r2SCAN predicts that Mg2Ir2Si (C2/c) has a permittivity at 633 nm (ε1) of 2.7 and a permittivity at 633 nm (ε2) of 14. r2SCAN+rVV10 predicts that K3Ga2Sb2 (Immm) has an energy of formation of -0.5 eV/atom. r2SCAN predicts that BaCuPd2F8 (P-1) has an energy above hull of 63 meV/atom, a cohesive energy of 3.93 eV/atom and a density of 5.26 g/cm³. r2SCAN gives Mg2PtIrO8 (Cmmm) a states at the Fermi level per eV per atom of its element (Pt 5d) of 0.84, a states at the Fermi level per eV per atom of its element (Ir 5d) of 0.68 and a states at the Fermi level per eV per atom of its element (O 2p) of 0.33. r2SCAN predicts that Ca2MgIr2 (C2/c) has a site moments (Ir) of 0.23 μB. r2SCAN gives Ni3Sn7 (Im-3m) a resistivity at 300 K of a square wire 8 nm wide in r2SCAN of 78.3 μΩ cm. r2SCAN+U gives Ni3(AsO4)2 (P-1) a rms displacement along one axis at 298 K (Ni) of 0.078 Å, a rms displacement along one axis at 298 K (As) of 0.062 Å and a rms displacement along one axis at 298 K (O) of 0.080 Å. Boltzmann equation in r2SCAN gives Hf4PdC3 (P63/mmc) (temperature: 500) a mean width of the phonons, as a share of their frequency, at 500 K by the Boltzmann equation in r2SCAN of 2.26 %. SevenNet-l3i5 (machine-learned potential) predicts that PbB2ZrS5O (P1) has a shear modulus (Hill average) of 14.35 GPa, a Young's modulus (Hill average) of 37.35 GPa, a highest zone-centre vibration of the computed cell of 1180 cm⁻¹, an energy of mixing from PbB2ZrO6 and PbB2ZrS6 in the R-3 structure of 15.66 meV/atom, a Poisson's ratio (Hill average) of 0.301 and a longitudinal speed of sound in a polycrystal of 3.580 km/s. r2SCAN+rVV10 gives BaZrSb2 (R-3m) (remark: metallic, and in good metals electrons carry most of the heat) a bulk over shear modulus of 1.86, a longitudinal sound speed of 3.92 km/s, a transverse sound speed of 2.20 km/s, a mean sound speed of 2.44 km/s, a Debye temperature of 229 K and a minimum lattice thermal conductivity of 0.46 W/(m K). r2SCAN predicts that Ca5Mo2N7 (P-1) has a mean electron mass of 2.40 m_e. r2SCAN+rVV10 with HSE06 band edges gives the point defect Sr_i in SrCa8As6 (R-3) (remark: further charges may be stable) a transition level above valence band (+2/+1) of 1.81 eV, a transition level below conduction band (+2/+1) of 0.24 eV, a transition level above valence band (+1/0) of 1.99 eV and a transition level below conduction band (+1/0) of 0.06 eV. r2SCAN+rVV10 gives Cs2CdGeSe4 (Pca21) (temperature: 300) a share of the heat-carrying phonons' scattering that is by four-phonon collisions at 300 K by the Boltzmann equation in r2SCAN of 17.5 % and a free path beyond which half of the heat is carried at 300 K by the Boltzmann equation in r2SCAN of 13.2 nm. r2SCAN+rVV10 predicts that Sr2GeSe4 (P21) has a spontaneous polarisation of 12.9 μC/cm², a switching barrier upper bound of 5.7 meV/atom, a polar well depth upper bound of 5.7 meV/atom, an ideal switching field upper bound of 3.9 MV/cm and a non-polar reference's energy above the crystal of 5.7 meV/atom. r2SCAN gives CoRuZnGe (F-43m) a reflectance (450 nm) of 47 %, a reflectance (550 nm) of 53 %, a reflectance (633 nm) of 56 % and a reflectance (650 nm) of 56 %. r2SCANh gives MgZnHg4Te6 (Cm) a calculated smallest direct gap of 0.808 eV. HSE06 predicts that strontianite (SrCO3) (Pnma) has a calculated least direct gap of 6.47 eV. r2SCAN gives the (010) surface of ZnPt2AuO6 (Cmmm) (ending in half a plane of ZnAu over 2 O) a surface energy of 1.3 J/m2. PBEsol gives the point defect Nb_Al in B2 PdAl (1 in 16) (remark: doubtful) a substitution energy of 2.3 eV. r2SCAN+rVV10 with HSE06 band edges gives the point defect H_i in SrSn3S4 (Pm) (in the growth that favours it most) a formation energy with Fermi level at valence band top (charge +1) of 1.21 eV and a formation energy with Fermi level at valence band top (charge -1) of 2.27 eV. rVV10 predicts that a nanosheet of C3NH5Br (P-1) (2 layers) has a calculated band gap of 3.6 eV. When unstrained ZrGeO4 (I41/a) is measured, the volume is 10.41 Å³/atom (diffraction). r2SCAN gives ZrGeO4 (Cmmm) (-0.8% biaxial strain in the (010) plane) a volume of 11 Å³/atom. r2SCAN+U gives NiMnSbO6 (P-31c) an electrons per atom (filled shells, Ni 3d) of 8.1, a band centre from the Fermi level (filled shells, Ni 3d) of -2.85 eV, an electrons per atom (filled shells, Mn 3d) of 4.8, a band centre from the Fermi level (filled shells, Mn 3d) of -4.16 eV, an electrons per atom (filled shells, Sb 5s) of 0.7 and a band centre from the Fermi level (filled shells, Sb 5s) of -8.14 eV. HSE06 gives the (01-1) surface plane of Cu2WO4 (P-1) (outermost layer a half-occupied layer of Cu, subsurface O, from the bulk band edges) a surface electron affinity of 4.0 eV.